At the r2SCAN level, C2 Zr3 [P-3m1, trigonal] (+1.5% biaxial strain in the (11-20) plane, other dimensions held) shows a DOS within ~0.2 eV of E_F of 0.514 states/eV per atom, a strain-induced change in total energy of 7.294 meV atom⁻¹ and an avg. in-plane stress (+ = tension) of 4.777 GPa.
At the OFR2 level, tungsten mononitride (WN) [P6_3mc, hexagonal] shows a DOS within ~0.4 eV of E_F of 0.388 states/eV per atom.
At the r²SCAN+U level, Mn5 O8 Zn3 [P1, triclinic] shows a density of 4.87 g/cm³ and a signed distance to the hull of all other phases (positive above) of 12 meV atom⁻¹.
At the r2SCAN level, Yb2ScNbO6 [Fm-3m] shows a mean atomic volume of 12.8 Å^3/atom.
At the r2SCAN level, Bi2 Ru1 Ti4 [I4/mcm, tetragonal] shows a N(E_F) of 0.47 per eV per atom.
According to r2SCAN, In2 Mg3 Pd2 [R-3m, rhombohedral] has an abs(C_Q) for In of 273 MHz and an In NQR frequency ν_NQR (highest line) of 45.5 MHz.
At the r²SCAN+rVV10 level, Ca2LaSe3 [Immm] shows an ω_p of 3.40 eV, a r.m.s. Fermi speed of 5.95 ×10⁵ m/s, a ρ_0λ product of 26.1 ×10⁻¹⁶ Ω m², a minimum plasma frequency of 3.27 eV, a ħω_p (max) of 3.54 eV and a resistivity × MFP along the best axis of 25.4 ×10⁻¹⁶ Ω m².
At the r2SCAN level, Ni1 Si2 Y1 [Cmcm, orthorhombic] shows a G-modulus of 72.9 GPa, a tensile modulus of 184 GPa, a ν of 0.27, a density of 5.24 g/cm³, a bulk modulus (K) of 130 GPa and a universal anisotropy factor A_U of 0.25.
According to r2SCAN, Ca2 Ga1 Pt2 [C2/c, monoclinic] has a T_c (μ* = 0.10) of 0.00 K and a T_c (μ* = 0.16) of 0.00 K.
According to r²SCAN+U, Co1 F6 Mg1 Zn1 [P-31c, trigonal] has a one-dimensional rms displacement of Mg atoms at 298 K of 0.079 Å, a one-dimensional rms displacement of Zn atoms at 298 K of 0.084 Å, a one-dimensional rms displacement of Co atoms at 298 K of 0.082 Å and a one-dimensional rms displacement of F atoms at 298 K of 0.095 Å.
According to MACE-MPA-0 (machine-learned potential), Ge2 Mn3 V3 [Pmm2, orthorhombic] has a Voigt–Reuss–Hill shear modulus of 67.20 GPa, an E_VRH of 171.1 GPa, a VRH Poisson's ratio of 0.273, a polycrystalline longitudinal elastic wave velocity v_l of 5.337 km s⁻¹, a v_t (polycrystal) of 2.981 km s⁻¹ and a Debye temperature from elastic wave velocities of 423.4 K.
At the r²SCAN+rVV10 level, Ag1 Ba1 Te2 [P4/nmm, tetragonal] shows an average Bader charge of Ag of 0.09 e, an average Bader charge of Ba of 1.35 e and an average Bader charge of Te of -0.72 e.
At the r²SCAN+U level, layered LCO [R-3m, rhombohedral] (at 300 K) shows a median velocity of phonons carrying heat along the best-conducting direction of 4.4 km s⁻¹ and a median heat-carrier lifetime in the most thermally conductive direction of 5.3 ps.
At the r2SCAN level, Al3 Co2 Cu3 [Pmmm, orthorhombic] (remark: doubtful) shows an E_form of -0.20 eV/atom.
According to revPBE+D3, Tl3PS4 [Pnma] (remark: D3 may have made this false) has a unit-cell parameter a of 9.316 Å, a cell parameter along the b axis of 11.687 Å and a lattice constant c of 9.630 Å. In experiments on it, a = 8.733, b = 10.849, c = 8.959 Å (diffraction, on the paper's own axes).
According to SG4, silver tetrachloroaluminate (AgAlCl4) [I-4, tetragonal] has a lowest ω_opt(Γ) (< 0 if imaginary) of 28.82 cm^-1, a mean high-frequency relative permittivity of 2.576, a long-wavelength index of refraction (isotropic average) of 1.605 and a n_e − n_o of 0.019.
According to r2SCAN, Ca1 Ga2 La1 Pt8 [P6/mmm, hexagonal] has an ω_p of 3.75 eV, a r.m.s. Fermi speed of 4.79 ×10⁵ m/s, a ρ_0λ product of 18.0 ×10⁻¹⁶ Ω m², a minimum plasma frequency of 3.38 eV, a ħω_p (max) of 4.41 eV and a resistivity × MFP along the best axis of 14.1 ×10⁻¹⁶ Ω m².
At the r²SCAN+rVV10 level, At1 Br1 Mg1 [C2/m, monoclinic] shows an electron mass in a direction 5° away from the perpendicular to the b–c plane of 0.25 mₑ and an electron mass transverse to that direction of 0.22 mₑ.
At the r2SCAN level, La23 Mg4 Rh7 [P6_3mc, hexagonal] shows a Fermi-level DOS projected onto La 5d orbitals (per eV per La atom) of 1.11, a Fermi-level DOS projected onto La 4f orbitals (per eV per La atom) of 0.096 and a Fermi-level DOS projected onto Rh 4d orbitals (per eV per Rh atom) of 0.23.
According to r2SCAN, Al3 As3 In3 N2 Sb1 [Cm, monoclinic] has an average nearest-neighbor distance around As (CN = 4) of 2.539 Å and an average nearest-neighbor distance around N (CN = 4) of 2.122 Å.
At the r2SCAN level, NiCu12Au3 [P4/mmm] shows a ρλ along the worst axis of 12.6 ×10⁻¹⁶ Ω m².
At the dielectric-dependent PBE0 level, an amorphous Sn0.8Ta0.2O2.1/GaN gate stack (remark: a learned potential made the glass) shows a theoretical insulator band gap of 3.803 eV.
According to r²SCAN+rVV10, I7 Te1 Y3 [P3m1, trigonal] has an avg. Bader vol. (Y) of 16.0 Å^3, an avg. Bader vol. (Te) of 48.8 Å^3 and an avg. Bader vol. (I) of 49.7 Å^3.
At the r2SCAN level, Ru3 Si2 Th1 [P6/mmm, hexagonal] shows a mean atomic volume of 16.4 Å^3/atom.
At the r2SCAN level, Mn1 V3 [R-3m, rhombohedral] shows an ε″ (interband, 3 eV) of 23 and an ε″ (interband, 5 eV) of 9.4.
According to r²SCAN+rVV10, Cl3 Rh1 Te6 [R-3c, rhombohedral] has an abs(C_Q) for Cl of 18.4 MHz and a Cl NQR frequency ν_NQR (highest line) of 9.20 MHz.
According to r2SCAN, ScCoRuIn [F-43m] has a wavelength of the reflectance dip of 460 nm and a R_min at the reflectivity dip of 37 %.
At the r2SCAN level, Mn1 Si1 Ta1 [Pnma, orthorhombic] shows a compression modulus of 210 GPa.
According to strained cells' levels (r²SCAN, without spin-orbit coupling), LiBiSe2 [R-3m] (temperature: 300, bands: hse06, carriers: holes, doping: 19) has a hole deformation potential Ξ_h of 2.1 eV.
According to LDA, Hg1 Mg2 Se4 Sn1 [C2/m, monoclinic] has a theoretical VBM–CBM gap of 0.00 eV.
According to r2SCAN, Cu1 La1 Si3 Sr1 [Fmmm, orthorhombic] has a second-order elastic constant C44 of 52.0 GPa, a second-order elastic constant C55 of 67.7 GPa and a second-order elastic constant C66 of 55.7 GPa.
At the r²SCAN+rVV10 level, SrMnSbF [P4/nmm] shows a maximum magnetic moment on an individual atom of 4.09 Bohr magnetons, a μ_0M of 0.00 T and an energy of the lowest non-ferromagnetic order relative to the ferromagnetic state of -355 meV per magnetic atom.